Computed values

crystal  symmetry  case  method  calculated minimum direct band gap [eV]  experimental value
tetragonal lead titanate  P4mm, no. 99  -2.4% biaxial strain in the (001) plane  r2SCAN meta-GGA  3.246  -
BGaAs2  P-4m2, no. 115  -  DFT (PBEsol)  0.586  -
zinc blende cadmium telluride  F-43m, no. 216  -2% biaxial strain in the (001) plane  GW (G0W0@PBEsol)  1.321  unstrained CdTe (F-43m): band gap = 1.5 eV (bulk)
2H-SnS2  P-3m1  -  GW (G0W0@PBEsol)  2.438  smallest direct gap = 2.88 eV (CdI2 type, single crystal, forbidden direct transitions, optical absorption)
monoclinic HfO2  P21/c  +3% uniaxial strain along [010]  vdW-DF-cx  4.024  unstrained HfO2 (monoclinic, P21/c): smallest direct gap = 5.61 eV (powder, 300 K, diffuse reflectance)
NiTiGe  F-43m, no. 216  on the lattice of TiPtGe  DFT (PBEsol)  1.216  -
wurtzite aluminum nitride  P63mc, no. 186  -1% biaxial strain in the (0001) plane  HSE06@PBE  5.747  unstrained AlN (P63mc): band gap = 6.0 eV (direct)
SiGe  P-3m1, no. 164  +1.2% uniaxial strain along [0001]  GW (G0W0@PBE)  0.784  -